Simulation summary

We ran DFT (r2SCAN) on HgAs₂O₆ [No. 162] and found that its r2SCAN-calculated ε_inf is 4.30.

When an isolated sheet of BiSbSeTe₂ [No. 11] (1 layer) is calculated with PBE+D3(BJ), the energy of cleavage is 0.43 J/m^2.

When InP: InP with 1 Mg, 1 P and 1 Zn added, and 2 In removed, in charge state −1, structure e15525 is calculated with PBEsol, the E − E_start is -0.09 eV.

We ran DFT (r2SCAN) on WFeP₂ [No. 194] (no spin) and found that its crystallographic density Dx is 9.59 g/cm^3, its E_coh is 5.21 eV per atom and its density of states at the Fermi energy is 0.55 per eV per atom.

We ran DFT (r2SCAN) on CdReF₆ [No. 148] and found that its max. atomic moment is 1.49 Bohr magnetons, its μ_0M_s is 0.00 T and its FM stabilisation energy against the most favourable competing order is -0.7 meV per magnetic atom.

When lead bromochloride [No. 62] is calculated with r2SCAN+rVV10, the average volume per atom is 27.1 Å³/atom.

When BaMg₄Si₂ [No. 136] is calculated with r2SCAN+rVV10, the theoretical VBM–CBM gap is 0.00 eV.

When a SiGeN₂O(100) slab [No. 4] (4.8 Å film) is calculated with HSE06@PBE, the surface EA is 3.88 eV.

We ran DFT (r2SCAN) on Li₂BaSn [No. 59] and found that its crystallographic density Dx is 3.94 g/cm^3, its formation energy ΔEcp relative to the most competing phases is -29 meV per atom, its E_coh is 2.68 eV per atom and its density of states at the Fermi energy is 0.07 per eV per atom.

In the lab, unstrained GeO2 (rutile, P42/mnm) shows a band gap of 4.68 eV. When germanium dioxide [No. 9] (+1.5% biaxial strain in the (001) plane) is calculated with DFT (LDA), the theoretical minimum vertical band gap is 3.175 eV.

As measured, UNiGa (P-62m) has a band gap of 0 eV (a metal, no gap). When UNiGa [No. 189] is calculated with DFT (r2SCAN), the theoretical VBM–CBM gap is 0.00 eV.

Experimentally, unstrained CdTe (zinc blende, F-43m) has a band gap of 1.5 eV. When zinc-blende cadmium telluride [No. 216] (-2% biaxial strain in the (001) plane) is calculated with HSE06@PBE, the theoretical VBM–CBM gap is 1.44 eV.

Experiment gives Bi2WO6 (Pca21) a density of 9.5 g/cm³. We ran DFT (r2SCAN) on bismuth tungstate [No. 29] and found that its crystallographic density Dx is 9.28 g/cm^3 and its formation energy ΔEcp relative to the most competing phases is -44 meV per atom.

As measured, SrSe (Fm-3m) has a volume of 30.23 Å³/atom (diffraction). When B1 strontium selenide is calculated with DFT (PBEsol), the average volume per atom is 29.7 Å³/atom.

We ran DFT (PBEsol) on γ-molybdenum monocarbide [No. 187] and found that its average volume per atom is 10.2 Å³/atom.

When Sn₄O(PO₄)₂ [No. 82] is calculated with r2SCAN+rVV10, the crystallographic density Dx is 4.69 g/cm^3, the formation energy ΔEcp relative to the most competing phases is 78 meV per atom and the E_coh is 4.99 eV per atom.

When Ruddlesden-Popper Sr₃Fe₂O₆ [No. 139] is calculated with r2SCAN+U, the total magnetic moment per atom is 0.00 μB per atom.

We ran r2SCAN+rVV10 on Pb₂SnBrF₅ [No. 99] and found that its total magnetic moment per atom is 0.00 μB per atom.

When SmMo₂Si₂C [No. 123] is calculated with DFT (r2SCAN), the average volume per atom is 15.8 Å³/atom.

Measurements on SnO2 (rutile, P42/mnm) at ambient pressure find a bulk modulus of 203 GPa. When rutile tin dioxide (at 8 GPa) is calculated with DFT (PBEsol), the bulk modulus B0 is 230 GPa.

When an isolated sheet of PtSeTe [No. 156] (3 layers) is calculated with r2SCAN+D3(BJ)-ATM, the energy of cleavage is 0.47 J/m^2.

When BeZnSeTe [P3m1] (-0.5% biaxial strain in the (0001) plane) is calculated with DFT (PBEsol), the isotropic shear modulus μ (Hill approximation) is 34.13 GPa, the Hill Young's modulus EH is 87.18 GPa, the stiffness matrix element C11 is 114.0 GPa, the stiffness matrix element C12 is 44.26 GPa and the stiffness matrix element C13 is 32.53 GPa.

In the lab, SrGaSiH (P3m1) shows a volume of 19.00 Å³/atom (diffraction). When SrGaSiH [No. 156] is calculated with DFT (PBE), the average volume per atom is 19.1 Å³/atom.

When BaMgCoIn₄ [No. 123] is calculated with DFT (r2SCAN), the average volume per atom is 25.8 Å³/atom.

When CeRh [Pm-3m] is calculated with DFT (PBE), the crystallographic density Dx is 9.50 g/cm^3, the formation energy ΔEcp relative to the most competing phases is 114 meV per atom, the E_coh is 5.68 eV per atom and the density of states at the Fermi energy is 2.75 per eV per atom.

We ran DFT (PBE) on Ca₃Ti₃Ni₄Si₄ [No. 164] and found that its crystallographic density Dx is 3.64 g/cm^3, its formation energy ΔEcp relative to the most competing phases is 127 meV per atom, its E_coh is 4.75 eV per atom and its density of states at the Fermi energy is 0.52 per eV per atom.

We ran r2SCAN+rVV10 on Na2Mn2OSe2 [I4/mmm] and found that its total magnetic moment per atom is 0.00 μB per atom.

When ThSb3 [P4/nmm] is calculated with r2SCAN+rVV10, the crystallographic density Dx is 8.51 g/cm^3, the formation energy ΔEcp relative to the most competing phases is 99 meV per atom, the E_coh is 4.29 eV per atom and the density of states at the Fermi energy is 0.38 per eV per atom.

We ran hybrid DFT (HSE06) on Ag4CoSc3O8 [R-3m] and found that its theoretical VBM–CBM gap is 3.20 eV.

We ran hybrid DFT (HSE06) on PbGe₂O₆ [No. 162] and found that its HSE06 bulk modulus is 202 GPa, its elastic shear modulus μ at the HSE06 level is 102 GPa and its HSE06 Young's modulus is 262 GPa.

When AcCuO₂ [No. 166] is calculated with r2SCAN+rVV10, the modulus of rigidity is 23 GPa and the Young's modulus of elasticity is 64 GPa.

When Li2CdTl [Fm-3m] is calculated with DFT (r2SCAN), the crystallographic density Dx is 7.22 g/cm^3, the formation energy ΔEcp relative to the most competing phases is 10 meV per atom, the E_coh is 1.83 eV per atom and the density of states at the Fermi energy is 0.29 per eV per atom.